Computed values

Calculations on CaMg6ZnO8 in P4/mmm with r2SCAN shifted to the HSE06 gap yield a refractive index at long wavelengths of 1.77, an electronic permittivity of 3.13, a refractive index at 589 nm of 1.79, a birefringence at long wavelengths of 0.016, a birefringence at 589 nm of 0.018 and a Abbe number of 51.
With r2SCAN shifted to the HSE06 gap, we obtain for CsC2AsH6Se2 in C2/c, monoclinic a refractive index at long wavelengths of 1.84, an electronic permittivity of 3.39, a refractive index at 589 nm of 1.90, a birefringence at long wavelengths of 0.247, a birefringence at 589 nm of 0.299 and a Abbe number of 18.
With r2SCAN shifted to the HSE06 gap, we obtain for BaCaSn2O6 in Pmc21, orthorhombic a refractive index at long wavelengths of 1.97, an electronic permittivity of 3.89, a refractive index at 589 nm of 2.02, a birefringence at long wavelengths of 0.007, a birefringence at 589 nm of 0.007 and a Abbe number of 29.
With r2SCAN shifted to the HSE06 gap, we obtain for Ge2PoO6 in P-31m, trigonal a refractive index at long wavelengths of 2.21, an electronic permittivity of 4.90, a refractive index at 589 nm of 2.29, a birefringence at long wavelengths of 0.023, a birefringence at 589 nm of 0.026 and a Abbe number of 22.
With r2SCAN+rVV10 shifted to the HSE06 gap, we obtain for K2LiTl3Cl6 in C2/m a refractive index at long wavelengths of 1.87, an electronic permittivity of 3.50, a refractive index at 589 nm of 1.92, a birefringence at long wavelengths of 0.022, a birefringence at 589 nm of 0.023 and a Abbe number of 24.
With r2SCAN+rVV10 shifted to the HSE06 gap, we obtain for Na3NdEr2Te6 in C2/m, monoclinic a refractive index at long wavelengths of 2.62, an electronic permittivity of 6.88, a refractive index at 589 nm of 2.96, a birefringence at long wavelengths of 0.177, a birefringence at 589 nm of 0.324 and an onset of direct absorption at 1 per μm of 2.82 eV.
Calculations on Li3Mg2MoO6 in C2/m, monoclinic with r2SCAN+U shifted to the HSE06 gap yield a refractive index at long wavelengths of 2.03, an electronic permittivity of 4.13, a refractive index at 589 nm of 2.22, a birefringence at long wavelengths of 0.157, a birefringence at 589 nm of 0.336 and an onset of direct absorption at 1 per μm of 2.03 eV.
With r2SCAN+rVV10 shifted to the HSE06 gap, we obtain for Ag2Pb2US6 in C2/m, monoclinic a refractive index at long wavelengths of 2.87, an electronic permittivity of 8.25, a refractive index at 589 nm of 3.44, a birefringence at long wavelengths of 0.245, a birefringence at 589 nm of 0.335 and an onset of direct absorption at 1 per μm of 1.90 eV.
Calculations on C5H9NO2PbS in P21, monoclinic with r2SCAN+rVV10 shifted to the HSE06 gap yield a refractive index at long wavelengths of 1.93, an electronic permittivity of 3.74, a refractive index at 589 nm of 1.99, a birefringence at long wavelengths of 0.107, a birefringence at 589 nm of 0.138 and a Abbe number of 22.
With r2SCAN+U+rVV10 shifted to the HSE06 gap, we obtain for NiMn(OH)2Cl2 in P3m1, trigonal a refractive index at long wavelengths of 1.83, an electronic permittivity of 3.35, a refractive index at 589 nm of 1.86, a birefringence at long wavelengths of 0.011, a birefringence at 589 nm of 0.014 and a Abbe number of 40.
Calculations on Na7Al(CO3)2(HCO3)2F4 in P-1 with r2SCAN shifted to the HSE06 gap yield a refractive index at long wavelengths of 1.48, an electronic permittivity of 2.20, a refractive index at 589 nm of 1.49, a birefringence at long wavelengths of 0.158, a birefringence at 589 nm of 0.165 and a Abbe number of 74. Experiment gives it a refractive index of 1.479 (barentsite, at 589 nm, middle principal value).
Calculations on Sr2CuO2Cl2 in I4/mmm, tetragonal with r2SCAN shifted to the HSE06 gap yield a refractive index at long wavelengths of 1.97, an electronic permittivity of 3.87, a refractive index at 589 nm of 2.06, a birefringence at long wavelengths of 0.254, a birefringence at 589 nm of 0.356 and a Abbe number of 12. Experimentally, it has an electronic permittivity of 3.8 (quoted experimental value).